At the DFT (r2SCAN) level, Li13InNb14O28 in P3 shows a shear modulus of 95 GPa and a Young's modulus of 237 GPa.
According to DFT (r2SCAN), iridium-193 Mössbauer spectra of Hf3Co2Ir in Cmmm has an isomer shift against Ir metal (Ir) of 1.82 mm/s.
At the DFT (PBEsol) level, V2O3 in Immm shows a volume of 9.6 Å³ per atom. Measurements on V2O3 (R-3c) find a volume of 9.86 Å³/atom (diffraction).
According to r2SCAN with HSE06 band edges, Li at an interstitial site (Li_{i}) in cubic BaF2 (remark: further charges may be stable) has a relaxation energy (hole capture at charge 0) of 1.68 eV, a mean phonon energy (hole capture at charge 0) of 34 meV, a lower bound on the Huang Rhys factor (hole capture at charge 0) of 49.7 and an emission peak if radiative (hole capture at charge 0) of 6.05 eV.
At the DFT (r2SCAN) level, AcOsSi2 in P2_1/m shows a plasma frequency of 3.27 eV, a rms Fermi velocity of 4.58 ×10⁵ m/s, a resistivity times mean free path of 23.1 ×10⁻¹⁶ Ω m², a lowest plasma frequency of 2.87 eV, a highest plasma frequency of 3.63 eV and a resistivity times mean free path along best axis of 20.5 ×10⁻¹⁶ Ω m².
At the r2SCAN with HSE06 band edges level, Zr substituting for Dy (ZrDy) in scheelite-type DyNbO4 (remark: further charges may be stable) shows a zero phonon line (hole capture at charge 0) of 4.37 eV, a relaxation energy (hole capture at charge 0) of 0.90 eV, a mean phonon energy (hole capture at charge 0) of 76 meV, a lower bound on the Huang Rhys factor (hole capture at charge 0) of 11.9, a classical barrier to nonradiative capture (hole capture at charge 0) of 3.34 eV and an emission peak if radiative (hole capture at charge 0) of 3.47 eV.
According to DFT (r2SCAN), NbAu5 in Cmmm (uniaxial [001] strain of -2.4%) has a lattice constant a of 4.398 Å, a lattice constant b of 12.28 Å, a lattice constant c of 3.910 Å, a density of 16.94 g/cm³, a mean distance to the nearest neighbour of 2.804 Å and a shortest distance from Au to its first shell of neighbours of 2.801 Å.
According to r2SCAN+rVV10, Tl3Nd2YTe6 in C2/m has a mean Bader basin volume (Tl) of 32.1 Å³, a mean Bader basin volume (Nd) of 21.5 Å³, a mean Bader basin volume (Y) of 16.8 Å³ and a mean Bader basin volume (Te) of 44.6 Å³.
According to r2SCAN+U, Ca2FeNbO6 in P2_1/c has a rms displacement along one axis at 0 K (Ca) of 0.049 Å, a rms displacement along one axis at 0 K (Fe) of 0.039 Å, a rms displacement along one axis at 0 K (Nb) of 0.031 Å and a rms displacement along one axis at 0 K (O) of 0.057 Å.
According to DFT (r2SCAN), substitutional Ge on the Si site at the NiSi(101)/Si(111) interface (1.95×10¹⁴ cm⁻²) (remark: an idealized interface; this method failed its lab check) has an energy relative to the main interface site (in place of Si, in the interior of Si) of 0.04 eV, an energy relative to the main interface site (in place of Si, in the sixth atomic layer of Si) of 0.03 eV, an energy relative to the main interface site (in place of Si, in the third atomic layer of Si) of 0.02 eV, an energy relative to the main interface site (in place of Si, in the second atomic layer of Si) of 0.01 eV, an energy relative to the main interface site (in place of Si, in the first atomic layer of Si) of 0.00 eV and an energy relative to the main interface site (in place of Si, in the interior of NiSi) of 0.47 eV.
At the hybrid DFT (HSE06) level, Rb3PdO2 in Pnnm shows a sizes of the largest moments within atomic spheres (Pd) of 0.51 μB and a sizes of the largest moments within atomic spheres (O) of 0.21 μB.
At the r2SCAN+rVV10 level, K3Pm3US8 in R-3m (remark: 4f levels left out) shows a calculated least direct gap of 0.97 eV.
At the PET-OMAD-S (machine-learned potential) level, Mg3Zn2SeTe4 in R3m shows a volume of 29.8 Å³ per atom.
At the DFT (r2SCAN) level, W6B in Cmcm shows a calculated band gap of 0.00 eV.
According to r2SCAN + spin-orbit coupling, CsLi2I2Cl in Cmcm has a valence spin splitting of 0.00 meV, a valence spin splitting coefficient α of 0.00 eV Å, a conduction spin splitting of 0.00 meV and a conduction spin splitting coefficient α of 0.00 eV Å.
According to hybrid DFT (HSE06), C4H8Cl3MoO2 in P-1 has a sizes of the largest moments within atomic spheres (Mo) of 0.38 μB.
At the DFT (r2SCAN) level, PtSnSe(100) in Pca2_1 (SnSe-terminated, with 2 Pt beneath) shows an outer atoms move out from slab middle (Sn) of -0.19 Å and an outer atoms move out from slab middle (Se) of 0.02 Å.
According to DFT (r2SCAN), Cu3SbSe4 in I-42m ((110) plane strained biaxially by -2.25%) has a lattice constant a of 5.667 Å, a lattice constant c of 11.04 Å, a density of 5.892 g/cm³, a mean distance to the nearest neighbour of 2.406 Å, a shortest distance from Sb to its first shell of neighbours of 2.582 Å and a longest distance from Sb to its first shell of neighbours of 2.614 Å. When unstrained Cu3SbSe4 (I-42m) is measured, a = 5.654 Å and the density is 6 g/cm³ (298 K, pycnometric).
At the MACE-MPA-0 (machine-learned potential) level, Cd3HgSeS3 in Imm2 shows a transverse speed of sound in a polycrystal of 1.604 km/s and an elastic Debye temperature of 178.4 K.
At the DFT (r2SCAN) level, Co2Pt3 in P4132 shows a density of 16.98 g/cm³, an energy above competing phases of 63 meV/atom, a cohesive energy of 5.38 eV/atom and a states at Fermi level of 0.98 per eV per atom.
At the DFT (r2SCAN) level, Y2Sc2Sn2O in I4/mmm shows a mean Bader basin volume (Y) of 18.1 Å³, a mean Bader basin volume (Sc) of 11.7 Å³, a mean Bader basin volume (Sn) of 41.1 Å³ and a mean Bader basin volume (O) of 13.2 Å³.
According to DFT (r2SCAN), HfTiO4 in P-1 has a bulk modulus of 183 GPa. Experimentally, HfTiO4 (columbite-type (alpha-PbO2), disordered cations, Pbcn) has a bulk modulus of 147 GPa (ceramic, 300 K, high-pressure x-ray diffraction).
At the DFT (r2SCAN) level, ScPtGaGe in Cmc2_1 shows a resistivity times mean free path along worst axis of 24.0 ×10⁻¹⁶ Ω m².
According to r2SCAN+rVV10, KPb2LaCl8 in Pmmm has an energy above hull of 47 meV/atom, a cohesive energy of 3.86 eV/atom, a density of 4.27 g/cm³ and a formation energy with spin-orbit coupling of -1.985 eV/atom.